DFT results

We ran hybrid DFT (HSE06) on orthorhombic Ga4NAs3 [Amm2] and found that its calculated energy gap is 0.00 eV. When hexagonal niobium(III) nitride [P-62m] is calculated with hybrid DFT (HSE06), the calculated energy gap is 0.00 eV. When NbN (Fm-3m) is measured, the band gap is 0 eV (a metal, no gap). When tetragonal Mo3Ru [P4/mmm] (at the lattice parameters of Ta3Ru) is calculated with hybrid DFT (HSE06), the calculated energy gap is 0.00 eV. In experiments on unstrained Mo3Ru (A15, Pm-3n), the band gap is 0 eV (a metal, no gap). We ran r2SCAN+U on triclinic Li4Mn3Ti5O16 [P1] and found that its calculated energy gap is 1.30 eV. We ran hybrid DFT (HSE06) on La2MgPdO6 [P21/c] and found that its calculated energy gap is 3.42 eV. We ran HISS on K3Rb3H4Cl2 [C2] and found that its calculated energy gap is 5.05 eV. We ran DFT (r2SCAN) on orthorhombic BaGe2NbN5 [P212121] and found that its calculated energy gap is 3.05 eV. We ran r2SCAN+rVV10 on monoclinic KTlSiTe2S [C2/m] and found that its calculated energy gap is 1.74 eV. We ran DFT (r2SCAN) on cubic Zn4P6N12Se [I-43m] and found that its calculated energy gap is 4.83 eV. When monoclinic Be2Si2AsP3 [C2] is calculated with r2SCANh, the calculated energy gap is 1.75 eV. When orthorhombic CsInBr3 [Imm2] ((001) in-plane biaxial strain of -1.5%) is calculated with hybrid DFT (HSE06), the calculated energy gap is 3.60 eV. We ran hybrid DFT (HSE06) on half-Heusler TiPdSn [F-43m] and found that its calculated energy gap is 0.73 eV. We ran r2SCANh on hexagonal AlB3N3P [P-6m2] and found that its calculated energy gap is 1.14 eV. When SnO [I4/m] is calculated with hybrid DFT (HSE06), the calculated energy gap is 1.62 eV. Experiment gives SnO (P4/nmm) a band gap of 0.7 eV (indirect, optical absorption). When tetragonal YInV2O8 [I-4m2] is calculated with HISS, the calculated energy gap is 5.05 eV. We ran DFT (r2SCAN) on triclinic Sr4Co3C5 [P-1] and found that its calculated energy gap is 0.27 eV. When monoclinic C2N4O4Te3 [C2/c] (+1.2% uniaxial deformation along [010]) is calculated with HSE06+D3, the calculated energy gap is 1.35 eV. We ran hybrid DFT (HSE06) on tetragonal Li2Sr3Sc2O5S2 [I4/mmm] and found that its calculated energy gap is 4.73 eV. When NaZr2F8 [C2/m] is calculated with hybrid DFT (HSE06), the calculated energy gap is 0.00 eV. When TiPTe [Immm] is calculated with hybrid DFT (HSE06), the calculated energy gap is 0.00 eV. We ran GW (G0W0@PBE) on rutile germanium(IV) oxide [P42/mnm] (-0.5% uniaxial deformation along [100]) and found that its calculated energy gap is 3.65 eV. In the lab, unstrained GeO2 (rutile, P42/mnm) shows a band gap of 4.6 eV (single crystal, spectroscopic ellipsometry). When rhombohedral YMg16Al12 [R3m] is calculated with DFT (r2SCAN), the calculated energy gap is 0.00 eV. We ran DFT (r2SCAN) on Tc3Ru [P63/mmc] and found that its calculated energy gap is 0.00 eV. We ran hybrid DFT (HSE06) on the (100) surface of Ir2Ni [Immm] (12.1 Å film) and found that its calculated energy gap is 0.00 eV. When tetragonal InGaN2 [I-42d] ((001) in-plane biaxial strain of -0.5%) is calculated with DFT (r2SCAN), the calculated energy gap is 0.82 eV. In the lab, In0.5Ga0.5N (alloy, wurtzite, P63mc) shows a band gap of 1.75 eV (film, 295 K, optical absorption). We ran hybrid DFT (HSE06) on monoclinic Rb6Br2Cl3F [C2/m] and found that its calculated energy gap is 5.76 eV. When tetragonal RbLiCdS2 [I-4m2] is calculated with hybrid DFT (HSE06), the calculated energy gap is 3.06 eV. When tetragonal In4Al2Sb3As3 [P-4m2] ((001)-plane biaxial strain: +2.4%, cell clamped out of plane) is calculated with M08-HX, the calculated energy gap is 2.43 eV. When tetragonal Be3MnSe4 [I-42m] is calculated with hybrid DFT (HSE06), the calculated energy gap is 3.13 eV. We ran MS-B86bl on tetragonal iridium [I4/mmm] and found that its calculated energy gap is 0.00 eV. In the lab, Ir (phase not stated) shows a band gap of 0 eV (metallic, no gap). When trigonal GeAs4S7 [P-3m1] is calculated with WC, the calculated energy gap is 0.55 eV. When triclinic Au2N4TeSe [P1] is calculated with HSE06+D3(BJ), the calculated energy gap is 1.63 eV.